DFT results

Mg$_2$ScY$_3$ (P4/mmm), -1.5% uniaxial strain along [100]
functional: r2SCAN meta-GGA
lowest q = 0 optical phonon frequency ν$_{opt}$ (minus sign if imaginary): 69.68 cm^-1

cubic Cl$_3$CsYb
functional: r2SCAN meta-GGA
lowest q = 0 optical phonon frequency ν$_{opt}$ (minus sign if imaginary): 44.25 cm^-1

GaMg$_2$Pd$_2$ (Immm)
functional: HISS
lowest q = 0 optical phonon frequency ν$_{opt}$ (minus sign if imaginary): 71.64 cm^-1

Cu$_2$In (C2/c), +1.2% biaxial strain in the (010) plane
functional: HSE06 hybrid DFT
lowest q = 0 optical phonon frequency ν$_{opt}$ (minus sign if imaginary): 46.74 cm^-1

CN$_2$Nb$_2$Ti (P3m1)
functional: PET-OMat-S (machine-learned potential)
lowest q = 0 optical phonon frequency ν$_{opt}$ (minus sign if imaginary): 134.4 cm^-1

HfRhAu2 (P4/mmm)
functional: HSE06 hybrid DFT
lowest q = 0 optical phonon frequency ν$_{opt}$ (minus sign if imaginary): 71.41 cm^-1

Al$_3$BaMg (I$\bar{4}$m2), +2% uniaxial strain along [100], other dimensions held
functional: HSE06 hybrid DFT
lowest q = 0 optical phonon frequency ν$_{opt}$ (minus sign if imaginary): 107.3 cm^-1

PtTiZn (Cmcm)
functional: SevenNet-l3i5 (machine-learned potential)
lowest q = 0 optical phonon frequency ν$_{opt}$ (minus sign if imaginary): 47.11 cm^-1

GePtV (P2$_1$/m), +4.5% biaxial strain in the (100) plane, other dimensions held
functional: PET-OMat-S (machine-learned potential)
lowest q = 0 optical phonon frequency ν$_{opt}$ (minus sign if imaginary): 62.11 cm^-1

AsInS (P2$_1$/m), +2.4% uniaxial strain along [100]
functional: r2SCAN meta-GGA
lowest q = 0 optical phonon frequency ν$_{opt}$ (minus sign if imaginary): 35.88 cm^-1

TiNbCoSi2 (I-4m2), at 2.5 GPa
functional: SevenNet-0 (machine-learned potential)
lowest q = 0 optical phonon frequency ν$_{opt}$ (minus sign if imaginary): 25.32 cm^-1

B$_2$BaRh$_3$ (P6/mmm)
functional: HSE06 hybrid DFT
lowest q = 0 optical phonon frequency ν$_{opt}$ (minus sign if imaginary): 86.19 cm^-1

Ge$_2$LaPdSi (I4mm)
functional: HSE06 hybrid DFT
lowest q = 0 optical phonon frequency ν$_{opt}$ (minus sign if imaginary): 97.33 cm^-1

Ge$_3$S$_2$Se$_4$ (P3m1)
functional: rVV10
lowest q = 0 optical phonon frequency ν$_{opt}$ (minus sign if imaginary): 20.04 cm^-1

Ba$_3$GeO$_5$ (P$\bar{4}$3m)
functional: SevenNet-l3i5 (machine-learned potential)
lowest q = 0 optical phonon frequency ν$_{opt}$ (minus sign if imaginary): 57.63 cm^-1

PtTe2 (P-3m1), +1.5% shear strain between [1-100] and [11-20]
functional: PET-MAD-S 1.6 (machine-learned potential)
lowest q = 0 optical phonon frequency ν$_{opt}$ (minus sign if imaginary): 102.3 cm^-1

ordered Mg$_{0.2}$Cd$_{0.8}$Te (I$\bar{4}$m2)
functional: PET-OMat-S (machine-learned potential)
lowest q = 0 optical phonon frequency ν$_{opt}$ (minus sign if imaginary): 28.68 cm^-1

Mn2B2Si (Cmmm), -2.4% biaxial strain in the (001) plane
functional: r2SCAN meta-GGA
lowest q = 0 optical phonon frequency ν$_{opt}$ (minus sign if imaginary): 197.5 cm^-1

cubic perovskite FeO$_3$Sr (Pm$\bar{3}$m), +3% uniaxial strain along [001]
functional: DFT (PBEsol)
lowest q = 0 optical phonon frequency ν$_{opt}$ (minus sign if imaginary): 155.0 cm^-1

tetragonal scheelite BiO$_4$V
functional: r2SCAN meta-GGA
lowest q = 0 optical phonon frequency ν$_{opt}$ (minus sign if imaginary): 55.49 cm^-1

Al$_7$Co$_2$Mn$_2$ (C2/m)
functional: MACE-MPA-0 (machine-learned potential)
lowest q = 0 optical phonon frequency ν$_{opt}$ (minus sign if imaginary): 121.8 cm^-1

MnCo2In3 (Cmmm)
functional: DFT (PBEsol)
lowest q = 0 optical phonon frequency ν$_{opt}$ (minus sign if imaginary): 71.43 cm^-1

B$_2$Ti$_2$V (P4/mbm)
functional: DFT (PBEsol)
lowest q = 0 optical phonon frequency ν$_{opt}$ (minus sign if imaginary): 207.8 cm^-1
300 K lattice-scattering resistivity in the basal plane: 27.71 micro-ohm cm
300 K lattice-scattering resistivity along c: 17.93 micro-ohm cm
EPC constant λ: 0.467
conduction-electron mean free path at 300 K: 3.827 nm

ordered In$_{0.5}$Ga$_{0.5}$N (P3m1)
functional: GFN1-xTB (tight binding)
lowest q = 0 optical phonon frequency ν$_{opt}$ (minus sign if imaginary): 78.70 cm^-1

Mg3Y3RhSi2 (P-62m)
functional: PET-OMat-S (machine-learned potential)
lowest q = 0 optical phonon frequency ν$_{opt}$ (minus sign if imaginary): 110.6 cm^-1

Mg6Si2N (Fm-3m)
functional: DFT (PBEsol)
lowest q = 0 optical phonon frequency ν$_{opt}$ (minus sign if imaginary): 50.13 cm^-1

LaAg2Al2 (I4/mmm)
functional: HSE06 hybrid DFT
lowest q = 0 optical phonon frequency ν$_{opt}$ (minus sign if imaginary): 60.20 cm^-1

RuSn2 (I4/mcm), +1.6% biaxial strain in the (100) plane
functional: PET-OMat-S (machine-learned potential)
lowest q = 0 optical phonon frequency ν$_{opt}$ (minus sign if imaginary): 81.01 cm^-1

3R-Se$_2$W
functional: rVV10
lowest q = 0 optical phonon frequency ν$_{opt}$ (minus sign if imaginary): 164.0 cm^-1
isotropic average of the lattice thermal conductivity tensor at 300 K: 30.36 W/(m K)
κ$_L$ (⊥ c, 300 K): 44.24 W/(m K)
mean phonon thermal conductivity κ$_{ph}$ at 300 K, excluding phonon-isotope scattering: 32.32 W/(m K)
lab value: Se2W (P63/mmc): thermal conductivity = 2.45 W/(m K) (along c, 295 K, time-domain thermoreflectance); Se2W (phase not stated): thermal conductivity = 40 W/(m K) (in the basal plane, 298 K, two-dimensional sample)

Cl$_4$MoOTl (C2), -1.5% biaxial strain in the (100) plane
functional: rVV10
lowest q = 0 optical phonon frequency ν$_{opt}$ (minus sign if imaginary): 36.47 cm^-1

BGa$_4$InP$_6$ (P3m1)
functional: PET-MAD-S 1.6+D3(BJ) (machine-learned potential)
lowest q = 0 optical phonon frequency ν$_{opt}$ (minus sign if imaginary): 44.63 cm^-1

Cs2RuO2Cl4 (I4/mmm)
functional: DFT-LDA
lowest q = 0 optical phonon frequency ν$_{opt}$ (minus sign if imaginary): -112.3 cm^-1